Q: What does r²SCAN+rVV10 give for P63/mmc CuS(0001) on Cmcm Ta3N5(001)?
A: The minimum distance across the interface d_min is 1.96 angstrom and the interfacial dipole shift is 1.80 eV.

Q: What does DFT (PBEsol) give for RhPt5Cu4 in P4/mmm?
A: The density of electronic states g(E) within roughly 0.2 eV on either side of the Fermi level is 1.158 states/eV per atom.

Q: What does DFT (r2SCAN) give for CuGa2Al6 in Immm, #71?
A: The interband part of Im ε(ω) at a photon energy of 3 eV is 20 and the interband part of Im ε(ω) at a photon energy of 5 eV is 4.1.

Q: What does vdW-DF3-opt2 give for Nb2W5 in R-3m, #166 (-0.5% biaxial strain in the (0001) plane)?
A: The density of electronic states g(E) within roughly 0.2 eV on either side of the Fermi level is 0.412 states/eV per atom, the strain energy is 1.357 meV/atom and the avg. in-plane stress (+ = tension) is -2.073 GPa.

Task: estimate the r²SCAN+rVV10 result for K2SrMgSb2 in Pmc21, #26.
Answer: energy above the convex hull 2 meV/atom, cohesive energy 2.73 eV/atom, D_calc 3.60 g/cm3 and spin-orbit-corrected formation energy per atom -0.863 eV/atom

Task: estimate the hybrid DFT (HSE06) result for a silicon-on-oxygen antisite in amorphous Hf2Si2N2O5 (mean over sites) (remark: this method missed its lab check in oxides; a learned potential made the glass; only 2 of 6 sites gave a value).
Answer: ε_vert(0→-1) − E_VBM 4.34 eV and vertical defect level below Ec, charge state 0 to -1 -0.11 eV

Q: What does r²SCAN+U give for Cs2PdNp3O12 in R-3m, #166?
A: The minimum Np–O interatomic distance is 1.98 angstrom, the minimum Pd–O interatomic distance is 1.98 angstrom and the minimum Cs–O interatomic distance is 3.31 angstrom.

Task: estimate the DFT (r2SCAN) result for SrCuAgSiSSe3 in P1, #1.
Answer: frequency of the lowest Γ-point optical mode (negative values denote imaginary frequencies) 31.19 1/cm

Q: What does DFT (r2SCAN) give for Ti4Pd3Al2 in C2/m?
A: The Al-site Vzz is -1.65 ×10²¹ V/m², the (Vxx − Vyy)/Vzz at the Al site is 0.57, the magnitude of e²qQ/h at the Al site is 5.86 MHz and the position of the highest-frequency peak in the aluminum NQR spectrum is 1.66 MHz.

Q: What does r²SCAN+rVV10 give for C13H14BrCuN3O6 in P-1, #2?
A: The minimum Cu–O interatomic distance is 1.90 angstrom and the minimum C–Br interatomic distance is 1.90 angstrom.

Q: What does optB86b-vdW give for D022 TaAl3 in I4/mmm, #139?
A: The average volume per atom is 15.8 A^3/atom.
In the lab, it shows a volume of 15.75 Å³/atom (293 K, diffraction).

Task: estimate the DFT (r2SCAN) result for Ag2ScF5 in Pnma, #62.
Answer: elastic stiffness C44 26.8 GPa, elastic stiffness C55 13.5 GPa and elastic stiffness C66 15.1 GPa

Task: estimate the DFT (r2SCAN) result for the (0001) surface of HfZr in P-6m2.
Answer: surface energy σ 1.87 J/m^2

Task: estimate the DFT (PBEsol) result for Tb2O2Te in I4/mmm, #139.
Answer: average volume per atom 18.8 A^3/atom
As measured, it has a volume of 19.32 Å³/atom (diffraction).

Q: What does DFT (r2SCAN) give for Ta8NbMo2 in C2/m?
A: The Re εr at 633 nm wavelength is -0.97 and the imaginary part of the dielectric function at 633 nm is 17.

Task: estimate the DFT (r2SCAN) result for the (121) facet of YNi5B2 in Immm, #71 (no spin).
Answer: work function 4.30 eV

Task: estimate the DFT (r2SCAN) result for KRh2P2 in I4/mmm, #139.
Answer: minimum Rh–P interatomic distance 2.33 angstrom and minimum K–P interatomic distance 3.42 angstrom

Task: estimate the DFT (r2SCAN) result for MnAu3Zn4 in I4/mmm, #139.
Answer: Mn-site Vzz -2.92 ×10²¹ V/m², (Vxx − Vyy)/Vzz at the Mn site 0.00, magnitude of e²qQ/h at the Mn site 23.3 MHz, position of the highest-frequency peak in the manganese NQR spectrum 7.00 MHz, Zn-site Vzz 0.50 ×10²¹ V/m² and (Vxx − Vyy)/Vzz at the Zn site 0.27

Q: What does DFT (r2SCAN) give for Sr2CuN in Cmcm, #63?
A: The minimum Sr–N interatomic distance is 2.57 angstrom and the shortest Cu–Cu distance is 2.75 angstrom.

Q: What does DFT (r2SCAN) give for Y2Rh5Sb3 in Cmc21, #36?
A: The bare plasma frequency ωpl is 1.93 eV, the rms band velocity at the Fermi level is 2.13 ×10⁵ m/s, the ρ·λ is 29.7 ×10⁻¹⁶ Ω m², the ħω_p,min is 1.02 eV, the ħω_p (max) is 2.28 eV and the best-axis ρλ is 21.9 ×10⁻¹⁶ Ω m².

Q: What does r²SCAN+rVV10 give for 1T-VS2?
A: The average volume per atom is 17.6 A^3/atom.

Task: estimate the DFT (r2SCAN) result for La6FeNi2 in P21/c, #14.
Answer: minimum La–Fe interatomic distance 2.58 angstrom and minimum La–Ni interatomic distance 2.81 angstrom

Q: What does hybrid DFT (HSE06) give for CuGe2P3 in Imm2?
A: The magnetization M is 0.00 μB per atom.

Task: estimate the DFT (r2SCAN) result for Co2TiSi in Fm-3m, #225.
Answer: Co 3d PDOS at EF (states/eV/Co atom) 0.15, Ti 3d PDOS at EF (states/eV/Ti atom) 0.34 and Si 3p PDOS at EF (states/eV/Si atom) 0.092

Q: What does DFT (r2SCAN) give for Ca3Ag2 in Immm, #71?
A: The Re εr at 633 nm wavelength is -12 and the imaginary part of the dielectric function at 633 nm is 6.3.

Task: estimate the DFT (PBEsol) result for Ni2ZnIn in Fm-3m, #225.
Answer: bulk modulus B 153 GPa

Task: estimate the DFT (r2SCAN) result for La3Mg2Au3In in Amm2, #38.
Answer: La 5d PDOS at EF (states/eV/La atom) 1.07, La 4f PDOS at EF (states/eV/La atom) 0.13, Au 5d PDOS at EF (states/eV/Au atom) 0.055, In 5s PDOS at EF (states/eV/In atom) 0.040 and In 5p PDOS at EF (states/eV/In atom) 0.71

Q: What does hybrid DFT (HSE06) give for LaCe3Sm2N6 in C2/m, #12 (remark: 4f moments left out)?
A: The max abs(m) in Ce atomic spheres is 0.79 Bohr magnetons.

Task: estimate the hybrid DFT (HSE06) result for sillenite Bi12GeO20.
Answer: calculated lowest direct bandgap 3.97 eV, calculated Eg (with SOC) 3.28 eV and calculated minimum direct band gap with spin-orbit coupling 3.55 eV
Experimentally, it has a band gap of 3.25 eV (optical).

Task: estimate the DFT (r2SCAN) result for Ba2SrGe2 in Pnma, #62.
Answer: D_calc 5.00 g/cm3, energy relative to competing phases 85 meV/atom, cohesive energy 3.33 eV/atom and density of states at the Fermi level 0.11 per eV per atom

Q: What does Boltzmann transport with scattering in proportion to the density of states (r²SCAN's bands fitted to HSE06's, without spin-orbit coupling) give for Lu3Au3Sb4 in I-43d, #220 (temperature: 600, bands: hse06, doping: 19)?
A: The thermoelectric power for 10¹⁹ electrons/cm³ at 600 K in the DOS scattering model is -302 μV/K and the Seebeck coefficient at 600 K and a hole concentration of 10¹⁹ cm⁻³ (scattering rate proportional to the DOS) is 481 μV/K.

Task: estimate the DFT (r2SCAN) result for a dilute In solute in ε-Ag3Sn in Pmmn (remark: it replaces Sn; with a chemical potential of 0.0 eV for the replaced atom).
Answer: solution energy relative to the elemental solute -0.28 eV